First-principles data

We ran r2SCAN with HSE06 band edges on Si(Be) in chalcopyrite As2BeSi (in the growth that favours it most) (remark: further charges may be stable) and found that its formation energy (charge +2, Fermi level at VBM) is -0.28 eV, its formation energy (charge +1, Fermi level at VBM) is 1.05 eV and its formation energy (charge 0, Fermi level at VBM) is 2.46 eV. We ran DFT (r2SCAN) on AgAlSe4Sn (space group Imma, #74) and found that its elastic stiffness constant C11 is 96.3 GPa, its elastic stiffness constant C12 is 32.9 GPa, its elastic stiffness constant C13 is 53.6 GPa, its elastic stiffness constant C22 is 114 GPa, its elastic stiffness constant C23 is 59.3 GPa and its elastic stiffness constant C33 is 80.5 GPa. When As2Mg3O8 (space group P2_1/c, #14) is calculated with hybrid DFT (HSE06), the theoretical smallest valence-to-conduction band separation at the same k-point is 6.00 eV and the theoretical electronic band gap E_g with SOC included is 5.98 eV. We ran DFT (r2SCAN) on CdF8Li2Ru (space group Cmmm, #65) and found that its electron density-of-states effective mass is 29 m₀, its conduction-band effective DOS at 300 K is 4e+21 per cm³, its CB1–CB2 separation within the CBM spin channel is 0.09 eV, its m_dh* is 27 m₀, its effective density of states in the valence band at 300 K is 3.5e+21 per cm³ and its spacing between the uppermost valence band and the next one of like spin is 0.68 eV. We ran DFT (r2SCAN) on BiSbTi2 (space group Pbcm, #57) and found that its d_NN(Ti–Sb) is 2.78 Å and its d_NN(Ti–Bi) is 2.89 Å. When electrons in AgIn3Sb2Te2 (space group P-4m2) is calculated with r2SCAN with spin–orbit coupling (remark: The undoped crystal's own electrons and holes change the coefficient by 10 μV/K or more up to 10¹⁸ per cm³ at 600 K and up to 10¹⁹ at 900 K, and the second set's often at heavier doping and lower temperature too. Those values hang on the gap, and on giving electrons and holes the same relaxation time. r2SCAN usually makes a gap too narrow. HSE06 gives these bands a gap of 0.27 eV), the Seebeck coefficient S at T = 600 K and doping concentration 1e+18 cm⁻³ is -86 uV/K and the Seebeck coefficient S at T = 600 K and doping concentration 1e+19 cm⁻³ is -101 uV/K. In experiments on CdCu2GeS4 (Pmn21), the band gap is 2.05 eV (orthorhombic wurtzite-like, quoted from earlier experiment). We ran HLE17 on wurtzstannite CdCu2GeS4 and found that its theoretical minimum direct energy gap is 1.290 eV. We ran DFT (r2SCAN) on Ni2RhSn4 (space group R-3m, #166) and found that its interband imaginary permittivity ε″ at 3 eV is 16 and its interband imaginary permittivity ε″ at 5 eV is 8.8. We ran r2SCAN+rVV10 on SrSiO3(10-1)/BaMg2Bi2(0001) and found that its work of separation per unit area is 0.67 J/m2, its minimum interfacial distance is 1.94 Å and its dipole-induced potential shift at the interface is -0.73 eV. When KCoScBr6 (space group C2) is calculated with r2SCAN+U+rVV10, the distance to the convex hull is 27 meV atom⁻¹ and the theoretical density is 3.69 g/cm3. We ran hybrid DFT (HSE06) on CuLi2Sb (space group F-43m, #216) and found that its theoretical smallest valence-to-conduction band separation at the same k-point is 1.86 eV, its theoretical electronic band gap E_g with SOC included is 0.75 eV and its theoretical lowest direct energy gap with spin–orbit effects is 1.66 eV. We ran rev-vdW-DF2 on GaAlS3 (space group Cmc21) (-2.25% biaxial strain in the (010) plane, other dimensions held) and found that its E_strain is 12.71 meV atom⁻¹ and its mean in-plane stress (negative in compression) is -4.628 GPa. When Mg2ZrNi (space group P4mm) is calculated with DFT (r2SCAN), the elastic stiffness constant C11 is 109 GPa, the elastic stiffness constant C12 is 49.6 GPa, the elastic stiffness constant C13 is 48.8 GPa, the elastic stiffness constant C33 is 70.0 GPa, the elastic stiffness constant C44 is 51.5 GPa and the elastic stiffness constant C66 is 37.5 GPa. We ran DFT (r2SCAN) on AlCa2Ir2Zn3 (space group Cm, #8) and found that its absorption cross section per unit volume of a small sphere in water from 400 to 700 nm is 17 μm²/μm³ and its absorption cross section per unit volume of a small sphere in water from 700 to 1350 nm is 5.9 μm²/μm³. We ran mBJ on CdMgS2Se2Zn2 (space group Pm, #6) and found that its theoretical VBM–CBM gap is 2.94 eV. When As3GaO9 (space group Cc, #9) is calculated with DFT (r2SCAN) (remark: signs depend on the cell's orientation), the piezoelectric tensor component e31 is 0.01 C/m², the piezoelectric tensor component e32 is -0.16 C/m², the piezoelectric tensor component e33 is 0.06 C/m² and the piezoelectric tensor component e35 is 0.11 C/m². When P2Sn (space group Cmmm, #65) is calculated with DFT (r2SCAN), the R(450 nm) is 43 %, the R(550 nm) is 50 %, the R(633 nm) is 49 % and the R(650 nm) is 49 %. When Cl8H2IrTl (space group P-1, #2) is calculated with hybrid DFT (HSE06), the theoretical smallest valence-to-conduction band separation at the same k-point is 2.12 eV, the theoretical electronic band gap E_g with SOC included is 1.98 eV and the theoretical lowest direct energy gap with spin–orbit effects is 2.05 eV. We ran DFT (PBEsol) on Cu2CdSnSeTe3 (space group Cm) (-1.5% uniaxial strain along [010]) and found that its lowest ω_opt(Γ) (< 0 if imaginary) is 42.02 cm⁻¹. We ran r2SCAN+rVV10 on an electron trapped by its own lattice distortion in CsH2PtRb (space group R3m, #160) (remark: no self-trapped carrier was found) and found that its E_trap is 0.00 eV. We ran RPA+ on HSE06's orbitals on Ca(i) migration in InP (zinc-blende, q=+2) and found that its E_m (3D) is 1.35 eV. When AlRh2Y2 (space group C2/c, #15) is calculated with DFT (r2SCAN), the E_form is -0.93 eV atom⁻¹. When F8Sb2Zn (space group C2/m, #12) is calculated with r2SCAN+rVV10 shifted to the HSE06 gap, the RI at 589 nm (5° from the c axis) is 1.66, the refractive index at 589 nm nearly normal to the bc plane is 1.74 and the n (E ∥ b, λ = 589 nm) is 1.74. We ran DFT (PBEsol) on Co2Ge (space group Pnma) and found that its near-Fermi-level density of states (DOS, window half-width ≈ 0.4 eV) is 1.123 states/eV per atom, its spin polarisation near the Fermi level is -15.26 % and its largest on-site spin moment is 0.506 μB. When SSb2 (space group P-3m1, #164) is calculated with r2SCAN+rVV10, the density of states at the Fermi energy is 0.040 per eV per atom. When K2O12Os3Pu (space group C2, #5) is calculated with DFT (r2SCAN), the electron occupation of the 5d subshell per osmium atom is 5.1, the osmium 5d band centre (filled states only, Fermi level at zero) is -5.15 eV, the electron occupation of the 2p subshell per oxygen atom is 4.8 and the oxygen 2p band centre (filled states only, Fermi level at zero) is -4.09 eV. When HfNiS3Sn (space group Cmcm, #63) is calculated with r2SCAN+rVV10 shifted to the HSE06 gap, the static index of refraction (electronic only) is 3.75, the electronic part of the relative permittivity (ε_el) is 14.0, the n at 589 nm is 4.68, the zero-frequency electronic birefringence Δn(0) is 0.459, the Δn(589 nm) is 0.937 and the direct absorption onset at α = 1 μm⁻¹ is 0.55 eV. We ran DFT (r2SCAN) on HgGaSbTe (space group R3m) (remark: without scattering by electrons) and found that its aa component of the lattice thermal conductivity tensor at 300 K (BTE with r2SCAN force constants) is 2.33 W/mK, its lattice thermal conductivity along the b axis at 300 K (BTE, r2SCAN) is 2.33 W/mK, its lattice thermal conductivity along [001] at 300 K obtained by solving the BTE with r2SCAN force constants is 1.40 W/mK, its directionally averaged lattice thermal conductivity κ_l at 300 K for a monoisotopic composition (Peierls–Boltzmann equation, r2SCAN) is 2.03 W/mK and its r2SCAN-BTE phonon thermal conductivity at 300 K, maximised over all directions is 2.33 W/mK. We ran PBEsol+DMFT at 600 K with a fixed double counting, paramagnetic on AuNi2Pd2 (space group P-3, #147) and found that its energy gap from paramagnetic DMFT is 0.0 eV, its mass enhancement m*/m from DFT+DMFT is 1.90, its Sommerfeld coefficient γ per formula unit from DMFT is 51.6 mJ/(mol K²), its largest instantaneous local magnetic moment along one axis from DMFT is 1.06 μB and its largest PM-state long-lived site magnetic moment along one axis calculated with DMFT is 0.40 μB. When Ni9Si2Sn (space group P4/mmm, #123) is calculated with DFT (r2SCAN), the lightness (L*) is 86, the CIELAB a* is -2, the yellowness (b*) is 8 and the chroma C* is 9. When TlSe-type InGaSe2 (space group I4/mcm) (started as I4cm) is calculated with SCAN (remark: doubtful: it includes the strain energy of another functional's geometry), the energy per atom referenced to the I4/mcm structure is -48.15 meV atom⁻¹. We ran r2SCAN+U+rVV10 on β-Cl3Ti and found that its electron density-of-states effective mass is 20 m₀, its conduction-band effective DOS at 300 K is 2.3e+21 per cm³, its CB1–CB2 separation within the CBM spin channel is 0.00 eV, its m_h is 2.5 m₀, its m_dh* is 9.1 m₀ and its effective density of states in the valence band at 300 K is 6.9e+20 per cm³.